formula; space group; system; method; remark; result; expt.
Sr2MnReO6; P21/c, monoclinic; -; r2SCAN+U; -; mean atomic volume 13 Å³/atom; -
In6Se7; P21/m, monoclinic; (10-1) face, outermost layer Se, subsurface Se and In; r2SCAN+rVV10; -; γ_surf 0.5 J m⁻²; -
Sc2Te3; P21/m, monoclinic; -; r2SCAN+rVV10; -; "mean Bader effective charge QB of Sc 1.68 e; mean Bader effective charge QB of Te -1.12 e"; -
La2Yb2Te5; Cmcm, orthorhombic; -; r2SCAN; -; mean atomic volume 35 Å³/atom; -
InCr2S4; Fd-3m, cubic; -; r2SCAN; -; "plasma frequency 2.26 eV; square root of the mean-square Fermi velocity 3.62 ×10⁵ m/s; ρ0λ product 36.8 ×10⁻¹⁶ Ω m²; spin polarization P of the electric current 37 %"; -
Ca2PdCu3Ga4; P-4m2, tetragonal; -; r2SCAN; -; "magnitude of e²qQ/h at the Pd site 16.9 MHz; highest Pd NQR frequency 5.06 MHz"; -
MnPF; P-1, triclinic; at 300 K; r2SCAN; -; "phonon thermal conductivity (κph) 4.7 W/m·K; isotope-pure lattice thermal conductivity (LTC) 4.7 W/m·K; κL at 100 nm grain size 3.3 W/m·K; phonon thermal diffusivity 2.0 mm²/s; CV 2.31 MJ/(m³ K); heat-capacity-weighted anharmonic linewidth (% of frequency) 3.8"; -
Y2Mo4O15; P21/c, monoclinic; point defect C_O, site 4e at 0.26 0.64 0.38; r2SCAN with HSE06 band edges; further charges may be stable; "no-phonon line energy for electron trapping by the defect in charge state +4 2.43 eV; Franck-Condon shift dFC for capture of an electron by a center of charge +4 0.90 eV; PL peak position for radiative electron capture by the +4 charge state 1.54 eV; free-to-bound emission linewidth at 300 K (electron capture in charge state +4) 0.56 eV"; -
Hf4NiCu; P4/mmm, tetragonal; -; r2SCAN; -; "stiffness matrix element C11 231 GPa; stiffness matrix element C12 67.3 GPa; stiffness matrix element C13 102 GPa; stiffness matrix element C33 176 GPa; stiffness matrix element C44 64.6 GPa; stiffness matrix element C66 52.3 GPa"; -
D019 Fe3Ga; P63/mmc; spins up-up-down; PBEsol; -; mean NN distance 2.469 angstrom; -
Magnéli phase V5O9; P-1, triclinic; -; r2SCAN; -; enthalpy of formation -2.7 eV per atom; formation enthalpy -3393 kJ/mol (powder, 298.15 K, combustion calorimetry)
Hf2CrN; P63/mmc, hexagonal; -; PBEsol+DMFT; not the ground state; calculated bandgap 0.0 eV; -
RuPdSi; F-43m, cubic; -; r2SCAN; -; enthalpy of formation -0.5 eV per atom; -
GaSnO2; R-3m; -; r2SCAN; -; bulk modulus K 147 GPa; -
Ba3GaO4F; I4/mcm, tetragonal; -; r2SCAN; -; static relative permittivity 23; -
La2Te2S; Ibam, orthorhombic; -; r2SCAN+rVV10; -; "electron DOS mass mde 0.49 m_e; effective conduction band density of states (300 K) 8.5e+18 cm⁻³; energy of the next conduction band above the lowest one 0.95 eV; effective mass of holes 0.43 m_e; effective hole mass for density of states calculations 0.55 m_e; effective density of states for holes at T = 300 K 1e+19 cm⁻³"; -